Computed values

r2SCAN run on CuAu-ordered copper aluminum sulfide finished: me* = 0.27 mₑ; vs observed: CuAlS2 (I-42d): electron mass 0.12 m_e (single crystal, exciton reflectivity analysis)
r2SCAN run on YNi2B2C (yttrium nickel borocarbide) in I4/mmm, neutral missing Ni atom (V_Ni), Ni-rich finished: formation enthalpy = 2.16 eV
r2SCAN+rVV10 run on AcHI in R-3m finished: heat of formation = -1.21 eV per atom
r2SCAN+rVV10 run on C2H3ClCu2N4S in C2/c finished: hole mass mh at 3 degrees from [101] = 12 mₑ, b-axis hole effective mass = 19 mₑ
r2SCAN run on AmB4O8 in C2/c finished: valence-band effective DOS at 300 K = 2.8e+20 cm⁻³, valence-band separation Ev1 − Ev2 within the VBM spin channel = 0.00 eV, depth of the opposite-spin valence-band top below the VBM = 0.35 eV
r2SCAN run on GaSrP in Pnma (remark: metallic, and in good metals electrons carry most of the heat) finished: Pugh's ratio B/G = 1.51, P-wave velocity VP = 4.72 km/s, transverse wave speed cT = 2.80 km/s, Debye-averaged speed of sound = 3.10 km/s, Debye characteristic temperature = 319 K, κL,min = 0.69 W/(m K)
r2SCAN run on cubic rhenium trioxide finished: cell volume per atom = 13.1 Å3/atom; vs observed: volume 13.02 Å³/atom (diffraction)
r2SCAN run on Cd2Li2RbF7 in I4/mmm finished: Li–F nearest-neighbor distance = 2.11 Å, Cd–F nearest-neighbor distance = 2.19 Å, Rb–F nearest-neighbor distance = 3.09 Å